Ta2TiC3 [Immm, orthorhombic] was studied in GGA-PBEsol (remark: without LO-TO splitting), where its highest phonon wavenumber at q = 0 (without LO–TO splitting) equals 682 cm^-1.
Within GGA-PBEsol, Rb2NaInF6 [Fm-3m] (remark: without LO-TO splitting) is found to have a highest phonon wavenumber at q = 0 (without LO–TO splitting) of 503 cm^-1.
Within PBEsol+D3(BJ), Al4PAs3 [Amm2, orthorhombic] (remark: without LO-TO splitting) is found to have a highest phonon wavenumber at q = 0 (without LO–TO splitting) of 415 cm^-1.
Within r²SCAN, TiAgIr2 [P4/mmm, tetragonal] (remark: without LO-TO splitting) is found to have a highest phonon wavenumber at q = 0 (without LO–TO splitting) of 221 cm^-1.
hexagonal Na3P [P63/mmc] (-1% biaxial strain in the (0001) plane) was studied in GGA-PBEsol (remark: without LO-TO splitting), where its highest phonon wavenumber at q = 0 (without LO–TO splitting) equals 247 cm^-1.
Within GGA-PBEsol, ScAuGa [P63mc, hexagonal] (remark: without LO-TO splitting) is found to have a highest phonon wavenumber at q = 0 (without LO–TO splitting) of 252 cm^-1.
Within GGA-PBEsol, rock-salt BaS [Fm-3m] (-2.4% biaxial strain in the (110) plane) (remark: without LO-TO splitting) is found to have a highest phonon wavenumber at q = 0 (without LO–TO splitting) of 180 cm^-1. In experiments on unstrained BaS (Fm-3m), the highest zone-centre phonon is 150 cm⁻¹ (infrared reflection TO mode).
HfP2 (hafnium diphosphide) [P6/mmm, hexagonal] was studied in GGA-PBE (remark: without LO-TO splitting), where its highest phonon wavenumber at q = 0 (without LO–TO splitting) equals 271 cm^-1.